Simulation summary

We ran HSE06 + SOC on electrons in the conduction band of BaNiO3-type barium titanium selenide and found that its thermopower S with 1e+18 carriers/cm³ at 900 K is -11 μV/K, its thermopower S with 1e+19 carriers/cm³ at 900 K is -15 μV/K, its thermopower S with 1e+20 carriers/cm³ at 900 K is -47 μV/K and its thermopower S with 1e+21 carriers/cm³ at 900 K is -64 μV/K.

We ran r2SCAN on Li2GdTmF8 (space group I-4) and found that its Li–F nearest-neighbor distance is 1.89 angstrom, its Tm–F nearest-neighbor distance is 2.20 angstrom and its Gd–F nearest-neighbor distance is 2.28 angstrom.

We ran r2SCAN on orthorhombic Ta3RuN (space group Cmcm) and found that its CIE 1976 lightness is 79, its a* coordinate in CIELAB color space is 1, its CIELAB b* is 1 and its C*_ab is 2.

We ran r2SCAN on triclinic Na2CaP2O7 (sodium calcium pyrophosphate) (space group P-1) and found that its K_0 is 50 GPa.

We ran PET-MAD-S 1.6 (machine-learned potential) on Y substituting for Sr in Sr2PtNSb (space group P4/mmm) (1 in 12) and found that its substitution energy is -0.26 eV.

When NdTiO3 (space group Pnma) (at 600 K) is calculated with r2SCAN+U, the 50% quantile of the κ_L-weighted phonon frequency distribution is 66 cm⁻¹ and the 90% quantile of the κ_L-weighted phonon frequency distribution is 298 cm⁻¹.

When p-type carriers in monoclinic Ba2Sr3CaMg2Si4O16 (space group Pm) is calculated with HSE06 + SOC, the largest ratio of power factor to scattering time at 300 K is 17 ×10¹⁰ W/(m K² s), the largest ratio of power factor to scattering time at 600 K is 25 ×10¹⁰ W/(m K² s) and the largest ratio of power factor to scattering time at 900 K is 28 ×10¹⁰ W/(m K² s).

When cubic ordered Mg0.5Cd0.5Ag (space group Fm-3m) is calculated with r2SCAN, the density ρ is 7.987 g/cm^3, the avg. NN distance r_NN is 2.876 angstrom, the lattice parameter a is 6.643 angstrom and the mean Cd-site bond distance (CN = 8) is 2.876 angstrom. As measured, Mg0.5Cd0.5Ag (Fm-3m) has a = 6.639 Å (diffraction).